Within DFT-r2SCAN, Sr₃PtGa₃Ge₂ (P6̄2m) is found to have a hyperbolic window width of 0.00 eV and an average interband contribution to Im(ε) in the 800–2500 nm range of 23. Within OFR2, Tl₄PbTe₃ (I4/mcm) is found to have a lattice constant a of 8.816 angstrom and a c lattice constant of 13.109 angstrom. In the lab, Tl4PbTe3 (I4/mcm) shows a = 8.849, c = 13.059 Å (diffraction). Ag₂HgSnSe₂S₂ (C2) was studied in r2SCANh, where its net magnetic moment μ equals 0.00 Bohr magnetons per atom. Within r2SCAN+rVV10 with HSE06 band edges, As₂S₃(010) (P2₁/c) covered by Sn₂S₃(001) (Pnma) is found to have a valence band lineup (Sn₂S₃ measured from As₂S₃) of 0.78 eV and a conduction band lineup (Sn₂S₃ measured from As₂S₃) of -0.70 eV. A neutral Ga vacancy (next to 3 P and 1 Sb) in Ga8P6AsSb (Amm2) (32-atom cell, from the pure elements) was studied in r2SCAN+D3(BJ) (remark: doubtful: it includes the strain energy of another functional's geometry), where its formation energy E_f equals 3.35 eV. LaZr₂Sn (Cmcm) was studied in DFT-r2SCAN, where its single-crystal elastic constant C11 equals 96.2 GPa, its single-crystal elastic constant C12 equals 44.9 GPa, its single-crystal elastic constant C13 equals 56.1 GPa, its single-crystal elastic constant C22 equals 122 GPa, its single-crystal elastic constant C23 equals 43.7 GPa and its single-crystal elastic constant C33 equals 93.7 GPa. Y(CO3)2 (I-42d) was studied in DFT-r2SCAN, where its number of electrons in occupied 4d states per Y atom equals 1.1, its DOS-weighted average of E − EF over occupied Y 4d states equals -4.69 eV, its number of electrons in occupied 2p states per C atom equals 1.3, its DOS-weighted average of E − EF over occupied C 2p states equals -6.01 eV, its number of electrons in occupied 2p states per O atom equals 4.7 and its DOS-weighted average of E − EF over occupied O 2p states equals -3.30 eV. Cr₂P₃ (C2/m) was studied in DFT-r2SCAN, where its single-crystal elastic constant C11 equals 222 GPa, its single-crystal elastic constant C12 equals 59.5 GPa, its single-crystal elastic constant C13 equals 9.5 GPa, its single-crystal elastic constant C22 equals 163 GPa, its single-crystal elastic constant C23 equals 50.3 GPa and its single-crystal elastic constant C33 equals 243 GPa. Within r2SCAN with HSE06 band edges, a Ni(Cd) center in CdBeSe₂ (Pna2₁) (remark: further charges may be stable) is found to have a N_unpaired (q = +1) of 3, a N_unpaired (q = 0) of 2 and a N_unpaired (q = -1) of 1. Within DFT-r2SCAN, Sc₃Ni₈In (R3m) is found to have a volume per atom of 13.4 A^3/atom. Within evGW0@r2SCAN, Al2PAs (R3m) (-1.6% biaxial strain in the (10-10) plane) is found to have a computed min. direct gap of 3.040 eV. HfTaW₂Ge₂ (P4mm) (keeping the HfTaV₂Ge₂ lattice) was studied in DFT (LDA), where its N(E) within ~0.2 eV of EF equals 0.481 states/eV per atom.